crystal; space group; case; functional; computed band gap [eV]; measured
magnesium telluride MgTe; F-43m; -; r²SCAN; 3.10; band gap 3.5 eV (quoted in the Experimental column of Table 1)
hexagonal Na3P; -; -; DD-RSH-CAM; 1.42; -
scandium aluminum indium nitride Sc9Al2InN12; C2/m; -; HSE03; 1.30; -
chalcopyrite LiInSe2(110); I-42d; thickness t = 8.4 Å; HSE06@PBE; 2.76; bulk LiInSe2 (Pna21): band gap 2.85 eV
ordered Ba0.5Sr0.5TiO3; Amm2; -; r²SCAN; 2.39; Ba0.5Sr0.5TiO3 (alloy, Pm-3m): optical gap 3.05 eV (film, spin-coated at 5500 rpm on Si, annealed at 850 C, Tauc plot from reflectance)
titanium oxide TiO2; Pnma; (010) face, thickness t = 3.7 Å; HSE06; 5.19; bulk TiO2 (phase not stated): band gap 3.2 eV (bulk)
O8 Sb2 Zn1 Zr1; P2; -; HSE06; 4.26; -
cesium cadmium arsenide CsCd2As2; I4/mmm; -; GGA-PBEsol; 0.00; -